Simulation summary

CsBrF6 (R-3) was studied in GGA-PBEsol, where its bulk elastic modulus equals 11 GPa. alpha-elemental magnesium was studied in PBE+D3, where its lowest optical phonon frequency at Γ (imaginary shown as negative) equals 125.5 cm⁻¹. Within r²SCAN, Ca2NiAs (Cmcm) is found to have a maximum local magnetic moment of 0.22 Bohr magnetons, a saturation magnetic polarisation J_s of 0.00 T, a magnitude of the spin polarization at the Fermi level of 0.0 % and an energetic preference for ferromagnetism over the lowest-lying alternative ordering of -48 meV per magnetic atom. vacancy-ordered double perovskite rubidium chloroplatinate (Fm3̄m, cubic) was studied in GGA-PBEsol, where its lowest optical phonon frequency at Γ (imaginary shown as negative) equals 45.27 cm⁻¹. Within r²SCAN+U, sodium barium orthovanadate (P3m1, trigonal) is found to have a calculated electronic band gap of 4.12 eV. NiAs-type vanadium monophosphide was studied in GGA-PBE, where its average volume per atom equals 13.4 Å^3/atom. In experiments on it, the volume is 13.62 Å³/atom (diffraction). Within r²SCAN+rVV10, TiTa₃Nb₃Mo (Pmm2, orthorhombic) is found to have a ρ_calc of 11.53 g/cc, a cohesive energy (E_coh) of 7.04 eV/atom and an electronic density of states at the Fermi level N(E_F) of 1.40 per eV per atom. CaCoO₃ (Fdd2, orthorhombic) was studied in r²SCAN, where its ρ_calc equals 4.18 g/cc, its decomposition energy (negative if stable) equals 193 meV/atom and its cohesive energy (E_coh) equals 4.90 eV/atom. Within r²SCAN+rVV10, CsMnFeTe₃ (Imm2, orthorhombic) is found to have an E_form of -0.59 eV/atom. Within PET-OMAD-S (machine-learned potential), ordered Cd₀.₅Zn₀.₅O (P4̄m2, tetragonal) is found to have an average volume per atom of 13.8 Å^3/atom. CsKFe₂O₄ (P2₁, monoclinic) was studied in r²SCAN, where its ρ_calc equals 4.24 g/cc, its decomposition energy (negative if stable) equals 8 meV/atom and its cohesive energy (E_coh) equals 4.57 eV/atom. Within PET-MAD-S 1.6 (machine-learned potential), W₂MoN₃ (P6̄m2, hexagonal) is found to have a lowest optical phonon frequency at Γ (imaginary shown as negative) of 65.59 cm⁻¹. Within AM05, Cu₃AlRh₂O₆ (C2/m, monoclinic) (remark: doubtful: it includes the strain energy of another functional's geometry) is found to have a mixing energy relative to CuRhO₂ and CuAlO₂ in the R3̄m structure of 0.481 meV/atom. Within HSE06@PBE, cubic trisodium antimonide is found to have a calculated electronic band gap of 1.09 eV. In the lab, Na3Sb (hexagonal, Na3As type, P63/mmc) shows a band gap of 1.1 eV (n-type). Within r²SCAN, Al₂SiO₂N₂ (Cmc2₁, orthorhombic) is found to have a magnetic moment per atom of 0.00 μB per atom. Within r²SCAN, calcium superoxide (P4/mmm, tetragonal) is found to have a ρ_calc of 2.60 g/cc and a cohesive energy (E_coh) of 3.89 eV/atom.